Crystal  Space group  System  Theory  Remark  Result  measured
rhombohedral intermetallic Ti2Co3Al2  R3m, rhombohedral  -  DFT (PBEsol)  doubtful: two programs disagree under PBEsol  electron spin polarization in an energy window around EF -17.86 %  -
orthorhombic intermetallic Ti5Co6Al  Immm, orthorhombic  -  DFT (r2SCAN)  -  number of 3d electrons per titanium atom in filled states 2.9; titanium 3d band centre (filled states only, Fermi level at zero) -2.44 eV; number of 3d electrons per cobalt atom in filled states 7.8; cobalt 3d band centre (filled states only, Fermi level at zero) -2.53 eV; number of 3p electrons per aluminum atom in filled states 2.8; aluminum 3p band centre (filled states only, Fermi level at zero) -3.47 eV  -
trigonal SrCd2As2 (strontium cadmium arsenide)  P-3m1, trigonal  p-type transport  HSE06 with spin–orbit coupling  -  maximum S²σ/τ at room temperature for abs(S) ≥ 100 μV/K 4.5 ×10¹⁰ W/(m K² s); maximum S²σ/τ at 600 K for abs(S) ≥ 100 μV/K 16 ×10¹⁰ W/(m K² s); maximum S²σ/τ at 900 K for abs(S) ≥ 100 μV/K 36 ×10¹⁰ W/(m K² s)  -
orthorhombic TmAlB4 (thulium aluminum boride)  Pbam, orthorhombic  -  DFT (r2SCAN)  -  DOS at the Fermi level 0.12 per eV per atom  -
tetragonal intermetallic Mg5Pt4Cu  P4/mmm, tetragonal  -  DFT (r2SCAN)  -  average Bader volume of Mg 5.2 Å3; average Bader volume of Pt 26.2 Å3; average Bader volume of Cu 22.8 Å3  -
rhombohedral Rb4NpPu3O8 (rubidium neptunium plutonium oxide)  R-3m, rhombohedral  -  DFT (r2SCAN)  -  effective mass of holes in the a–b plane 11 mₑ  -
CaY2HfO6  R3  -  DFT (r2SCAN)  -  powder SHG coefficient 0.66 pm/V; d_max for E(2ω) ∥ E(ω) 1.00 pm/V; Miller coefficient 0.030 pm/V  -
trigonal ordered Ba0.5Sr0.5Fe2O4  P-31m, trigonal  temp. 300 K  r2SCAN+U  -  a-axis lattice thermal conductivity 1.5 W m⁻¹ K⁻¹; b-axis lattice thermal conductivity 1.5 W m⁻¹ K⁻¹; κL along c 1.2 W m⁻¹ K⁻¹  -
Rb2NaAmF6  I4/m  -  DFT (r2SCAN)  -  calculated smallest direct band-gap energy Eg,dir 0.78 eV; calculated SOC-corrected band gap 0.67 eV  -
monoclinic intermetallic Ti8AlBi2  C2/m, monoclinic  -  DFT (r2SCAN)  -  average volume per atom 18.7 Å³ per atom  -
monoclinic V2O5 (vanadium oxide)  P2_1/c, monoclinic  -  r2SCAN+rVV10 and r2SCAN  -  band center of the strongest IR absorption 717 cm-1; IIR of the strongest band 3257 km/mol; combined IR intensity of all vibrational modes 13029 km/mol; max. polar LO freq. 1039 cm-1  -
orthorhombic intermetallic CaRh  Cmcm, orthorhombic  -  DFT (r2SCAN)  -  magnetization M 0.00 μB/atom  -
monoclinic O6 Pd1 Se2  P2_1/c, monoclinic  -  DFT (r2SCAN)  -  αh 1.84; binding energy E_pol of a hole polaron 132 meV; effective mass of the hole polaron 4.3 mₑ; mean LO phonon frequency ωLO 70 meV  -
monoclinic CeInCl4 (cerium indium chloride)  C2/c, monoclinic  -  r2SCAN+U  -  E_form -2.09 eV atom⁻¹  -
cubic Sc2O3  -  fluorine-for-oxygen substitution  hybrid DFT (HSE06)  -  (+1/0) level relative to the valence band maximum 5.38 eV; (+1/0) level's depth below the conduction band minimum 0.34 eV; (0/-1) level relative to the valence band maximum 5.58 eV; (0/-1) level's depth below the conduction band minimum 0.14 eV  -
BaCu2F7  C2/c  -  DFT (r2SCAN)  without LO-TO splitting  highest phonon wavenumber at q = 0 (without LO–TO splitting) 546 cm-1  -
IrPdAs  P4/nmm  -  DFT (r2SCAN)  -  elastic shear modulus 30.3 GPa; Young's modulus of elasticity 85.9 GPa; Poisson coefficient 0.42; ρ 13 g/cm³; bulk modulus of elasticity 177 GPa; AU 13  -
monoclinic K3Y2NpTe6 (potassium yttrium neptunium telluride)  C2/m, monoclinic  -  r2SCAN+rVV10  -  calculated smallest direct band-gap energy Eg,dir 1.31 eV  -
Ge3Sc2Se3Te3  R3m  at 2 GPa  r2SCAN+rVV10  -  dilatation ΔV/V -5.505 %  -
orthorhombic Sb1 Se1  Imm2, orthorhombic  -  r2SCAN+rVV10  -  Im ε_inter at ħω = 0.5 eV 21; Im ε_inter at ħω = 0.75 eV 23; Im ε_inter at ħω = 1 eV 21; Im ε_inter at ħω = 1.25 eV 18; Im ε_inter at ħω = 1.5 eV 16; Im ε_inter at ħω = 2 eV 13  -
MnCoRuSb  F-43m  -  DFT (r2SCAN)  -  ħω_p (intraband, unscreened) 4.26 eV; ħω of the lowest plasmon 20.87 eV; solar energy absorption of an opaque layer 52 %; visible light transmittance of a 10 nm film 22 %; interband ε2 averaged over 800–2500 nm 10  -
tetragonal Hf4TiN4 (hafnium titanium nitride)  I4/m, tetragonal  neutral titanium vacancy, Ti-rich growth conditions  DFT (r2SCAN)  -  formation energy of the unrelaxed defect 2.77 eV; total magnetic moment change ΔM -0.5 μB  -
keatite (SiO2)  P4_32_12, tetragonal  under +1.2% shear between [001] and [110]  DFT (PBEsol)  -  effective mass of electrons 0.53 mₑ  SiO2 (amorphous): electron mass = 0.5 m_e (film, tunnelling effective mass, thermally grown thin oxide, Fowler-Nordheim tunnelling)
HfGa2-type TiAl2  -  10 GPa  DFT (PBEsol)  -  average volume per atom 14.4 Å³ per atom  TiAl2 (Cmmm) at ambient pressure: volume = 16.09 Å³/atom (diffraction)